{"formula": "rhombohedral CaC₆", "xc": "r²SCAN", "bulk modulus B_0 [GPa]": 170, "lab value": "bulk modulus = 119 GPa (rhombohedral, 300 K, synchrotron x-ray diffraction in diamond-anvil cell)"}
{"formula": "K2NaAlH6", "sg": "Fm-3m", "xc": "PBE", "density ρ [g/cc]": 1.66, "ΔE vs. competing phases [meV/atom]": -41, "atomization energy per atom [eV atom⁻¹]": 2.23}
{"formula": "fluorite-type SnO2", "sg": "Fm-3m", "xc": "MS2", "remark": "doubtful: it includes the strain energy of another functional's geometry", "formation energy from the elements [eV atom⁻¹]": -1.54, "lab value": "SnO2 (tetragonal, P42/mnm): formation enthalpy = -580.7 kJ/mol (298 K)"}
{"formula": "Cs₄Sb₂O₅", "sg": "Cm", "xc": "HSE06", "calculated band gap [eV]": 3.81}
{"formula": "ScTaS₄", "sg": "P2", "xc": "r²SCAN", "static dielectric constant": 22.8}
{"formula": "1T-platinum diselenide", "sg": "P3̄m1", "case": "free-standing 2D crystal, 2L", "xc": "LDA", "cleavage energy E_cl [J m⁻²]": 0.43}
{"formula": "LaLuSc₂O₆", "sg": "P4/mmm", "xc": "PBE", "harmonic average of the effective mass of holes over crystal directions [m_e]": 0.682}
{"formula": "HgSn₃", "sg": "P6₃/mmc", "case": "(0001)-oriented surface, slab thickness = 5.5 Å", "xc": "r²SCAN", "remark": "doubtful", "DOS within ~0.2 eV of E_F [states/eV per atom]": 0.497}
{"formula": "CsLi₂VO₄", "sg": "Imm2", "xc": "r²SCAN", "formation energy from the elements [eV atom⁻¹]": -2.39}
{"formula": "BaRhSn₃", "sg": "I4mm", "xc": "r²SCAN", "volume-normalized absorption cross-section of a small spherical particle in water, averaged over λ = 700–1350 nm [μm² per μm³]": 5.7, "volume-normalized absorption cross-section of a small spherical particle in water, averaged over λ = 400–700 nm [μm² per μm³]": 18.1}
{"formula": "α-germanium selenide", "sg": "Pnma", "case": "free-standing 2D crystal, 4L", "xc": "HSE06@PBE", "calculated minimum vertical band gap [eV]": 1.334, "lab value": "GeSe (Pnma): smallest direct gap = 1.52 eV (nanostructure, 4 layers, diffuse reflectance)"}
{"formula": "WMoB", "sg": "P3m1", "case": "on the lattice of WMoC", "xc": "PBEsol", "DOS within ~0.2 eV of E_F [states/eV per atom]": 0.385, "mean magnitude of the group velocity on the Fermi surface [10⁵ m/s]": 5.945, "polarization-averaged intraband plasma energy [eV]": 5.607, "basal-plane Drude plasma energy ħω_p [eV]": 5.073, "c-axis Drude plasma frequency [eV]": 6.546, "direction-averaged ρλ [10⁻¹⁶ Ω m²]": 10.02}
{"formula": "Ca₈Si₁₉O₄₀F₁₂", "sg": "P1", "xc": "r²SCAN", "ion-clamped dielectric constant": 2.30, "lowest optical phonon frequency ω_opt(Γ) [cm^-1]": 28, "frequency of the highest optical mode at the Γ point (LO–TO splitting included) [cm^-1]": 1239}
{"formula": "hcp Sc", "sg": "P63/mmc", "xc": "AM05", "DOS within ~0.2 eV of E_F [states/eV per atom]": 1.931, "mean magnitude of the group velocity on the Fermi surface [10⁵ m/s]": 2.424}
{"formula": "ordered PtSe₁.₇₅Te₀.₂₅", "case": "Sb_Se center (site 6 of 7) in a sheet, doped with 7.14% antimony", "xc": "PBEsol", "remark": "doubtful", "work function Φ [eV]": 5.14}
{"formula": "CsHfF₅", "sg": "Cmm2", "xc": "r²SCAN", "density ρ [g/cc]": 5.65, "ΔE vs. competing phases [meV/atom]": 71}
{"formula": "Zr₂TiTc₂", "sg": "I4/mmm", "xc": "LDA", "density ρ [g/cc]": 8.59, "Fermi-level density of states [per eV per atom]": 0.98}
{"formula": "Li₄IrN₂", "sg": "Immm", "xc": "r²SCAN", "density ρ [g/cc]": 4.61, "atomization energy per atom [eV atom⁻¹]": 3.65, "Fermi-level density of states [per eV per atom]": 0.35}
{"formula": "ordered HgTe₀.₅Se₀.₅", "sg": "P4̄m2", "xc": "PBEsol", "density ρ [g/cc]": 7.943, "⟨d_NN⟩ [Å]": 2.716, "mean nearest-neighbour (NN) distance of tellurium for a coordination number of 4 [Å]": 2.799, "mean nearest-neighbour (NN) distance of selenium for a coordination number of 4 [Å]": 2.689}
{"formula": "MgP₂O₆ (magnesium metaphosphate)", "sg": "P4₃2₁2", "xc": "r²SCAN", "atomic volume [A^3/atom]": 13.8}
{"formula": "Y₂Bi", "sg": "I4/mmm", "xc": "r²SCAN", "minimum directional plasma frequency [eV]": 2.06, "ħω_p (largest principal component) [eV]": 3.10, "square root of the Fermi-surface average of v_F² [10⁵ m/s]": 3.36, "ρλ product [10⁻¹⁶ Ω m²]": 22.9, "resistivity times electron mean free path along the axis where the product is smallest [10⁻¹⁶ Ω m²]": 19.3, "ρ_0λ along the worst transport axis [10⁻¹⁶ Ω m²]": 36.2}
{"formula": "GaAl₅N₆", "sg": "R3", "case": "Mg_Al center (site 3 of 3), 1-in-20 replacement", "xc": "r²SCAN", "cell spin magnetic moment [μB]": 0.931, "largest local magnetic moment (spin contribution) [μB]": 0.094}
{"formula": "Zr₃Ga", "sg": "P6₃/mmc", "xc": "r²SCAN", "total magnetic moment per atom [μB/atom]": 0.00}
{"formula": "ScTi₂VC₄", "sg": "R3̄m", "xc": "r²SCAN", "atomic volume [A^3/atom]": 10.3}
{"formula": "wurtzite aluminum nitride", "sg": "P6₃mc", "case": "biaxially strained by +1.5% in the (0001) plane", "xc": "MEAM (force field)", "atomic volume [A^3/atom]": 10.6, "lab value": "unstrained AlN (P63mc): volume = 10.43 Å³/atom (diffraction)"}
{"formula": "ScNi₅", "sg": "F4̄3m", "case": "double counting: fixed, kelvin: 600", "xc": "PBEsol+DMFT at 600 K with a fixed double counting", "magnetic-ion PDOS normalized to the total DOS at the poorer DMFT gap edge (0 when the gap is absent or determined by a wide band) [%]": 0.0}
{"formula": "FeOBr", "sg": "Pca21", "xc": "r2SCAN+rVV10", "density ρ [g/cc]": 3.90, "atomization energy per atom [eV atom⁻¹]": 4.29}
{"formula": "Y₂O₃ (yttria)", "sg": "R3̄c", "case": "temperature: 300", "xc": "r²SCAN", "four-phonon scattering fraction for heat-carrying modes at 300 K from the Boltzmann transport equation with r2SCAN [%]": 3, "r2SCAN BTE mean free path Λ_50 at 50% thermal conductivity accumulation at 300 K [nm]": 92.6}
{"formula": "Cs₂NiSb₂", "sg": "Pmma", "xc": "r²SCAN", "atomic volume [A^3/atom]": 41.4}
{"formula": "NbRuPtIr", "sg": "P4mm", "xc": "PBEsol", "elastic-constant Debye temperature T_D [K]": 366.9}
{"formula": "RbCrF₄", "sg": "P4/mbm", "xc": "r2SCAN+U", "density ρ [g/cc]": 3.97, "ΔE vs. competing phases [meV/atom]": 1}
{"formula": "Ba₂AgAlSi₂", "sg": "P4̄m2", "xc": "r2SCAN+rVV10", "atomic volume [A^3/atom]": 25.8}